First-principles data

| crystal | symmetry | case | method | remark | result | expt. |
|---|---|---|---|---|---|---|
| K2PtP2 | No. 63 | - | r2SCAN meta-GGA | - | ρ_calc 4.08 g/cm3; E_coh 3.25 eV/atom; electronic density of states at the Fermi level N(EF) 0.377 per eV per atom | - |
| Lu2PBr2 | P-3m1 | - | r2SCAN meta-GGA | - | electron-phonon resistivity at 300 K 29.4 μΩ-cm | - |
| GeSi3O8 | No. 143 | - | DFT (PBEsol) | doubtful: it includes the strain energy of another functional's geometry | heat of formation -2.46 eV/atom | - |
| PdCl2 | No. 12 | - | optB86b-vdW | - | heat of formation -0.60 eV/atom | PdCl2 (phase not stated): formation enthalpy = -199 kJ/mol, or -0.687 eV/atom (298 K) |
| CaCoNi4 | No. 191 | - | r2SCAN meta-GGA | - | ρ_calc 6.83 g/cm3; ΔE vs. competing phases 44 meV atom⁻¹; E_coh 4.28 eV/atom; electronic density of states at the Fermi level N(EF) 0.76 per eV per atom | - |
| LiScAs2O7 | No. 5 | - | r2SCAN meta-GGA | - | ρ_calc 3.80 g/cm3; ΔE vs. competing phases 0 meV atom⁻¹; E_coh 4.97 eV/atom | - |
| SnC2O6 | No. 21 | - | r2SCAN meta-GGA | doubtful: it includes the strain energy of another functional's geometry | heat of formation -0.91 eV/atom | - |
| 3R-WS2 | R3m | sheet, 3 layers | r2SCAN+D3(BJ) | - | cleaving energy 0.47 J m⁻² | - |
| GdPt3 | No. 221 | - | DFT (PBE) | - | B0 166 GPa | - |
| SiC3(11-20) slab | No. 160 | 8.5 Å thick film | PBE+rVV10L | doubtful: it includes the strain energy of another functional's geometry | surface energy σ 2.28 J m⁻² | - |
| MnBr2 | No. 58 | - | r2SCAN+U+rVV10 | - | largest atom-resolved magnetic moment 4.54 μ_B; saturation magnetisation μ_0M_s 0.00 T; energy by which FM order is favored over the best competing order -28 meV per magnetic atom | MnBr2 (trigonal, P-3m1): ordered moment = 5 μB (for Mn, 1.35 K) |
| anatase HfO2 | - | - | HSE06@PBE | - | calculated Eg 6.29 eV | HfO2 (phase not stated): band gap = 6.0 eV |
| ThPt3 | No. 221 | - | r2SCAN meta-GGA | - | magnetic moment per atom 0.00 μB/atom | - |
| TaSiC2 | No. 156 | - | r2SCAN meta-GGA | - | heat of formation -0.11 eV/atom | - |
| YGaN2 | No. 115 | - | DFT (PBEsol) | - | B0 138 GPa | - |
| α-Sn | - | uniaxial strain ε = +1% along [111] | PET-OMat-S (machine-learned potential) | without LO-TO splitting | top zone-centre optical mode 177 cm⁻¹ | Sn (diamond cubic (alpha-Sn), Fd-3m): highest zone-centre phonon = 198 cm⁻¹ (film, 300 K, Raman spectroscopy) |